DFT results

PBE0 gives CaMg5Se6 (C2/m) (+1% biaxial strain in the (100) plane, other dimensions held) a computed bandgap energy of 3.63 eV.

HSE06 gives tetragonal As2 Ca1 F4 S2 (I4/mmm, tetragonal) a computed bandgap energy of 1.74 eV.

r2SCAN predicts that infinite-layer LaNiO2 (-2.4% biaxial strain in the (001) plane) has a computed bandgap energy of 0.00 eV.

HSE06 gives Ga2AlPSb2 (I-4m2) a computed bandgap energy of 0.00 eV.

HSE06+D3(BJ) predicts that monoclinic C6H4ClNO (P2_1, monoclinic) has a computed bandgap energy of 1.91 eV.

HSE06 gives orthorhombic Ag16 Re1 S16 Sn7 Te8 (Fmm2, orthorhombic) a computed bandgap energy of 0.85 eV.

HSE06 predicts that In3Ga3TeSe5Cl6 (P-1) has a computed bandgap energy of 3.11 eV.

HSE06 predicts that orthorhombic Cr1 Nb1 O4 (Pbcn, orthorhombic) has a computed bandgap energy of 3.52 eV. In the lab, Cr1 Nb1 O4 (alloy, P42/mnm) shows a band gap of 2.39 eV (UV-vis diffuse reflectance).

HSE06 predicts that β-TiBr3 (P6_3/mcm, hexagonal) has a computed bandgap energy of 2.39 eV.

PBEsol predicts that the (110) tetragonal Fe4 Hf5 Zn1 surface (P4/mmm, tetragonal) (8.8 Å film) has a computed bandgap energy of 0.00 eV.

B3LYP predicts that monoclinic Cd1 Ga4 Sb4 Se1 (Cm, monoclinic) has a computed bandgap energy of 0.91 eV.

HSE06 gives monoclinic Hf1 Na3 Ni2 O6 (C2/m, monoclinic) a computed bandgap energy of 0.42 eV.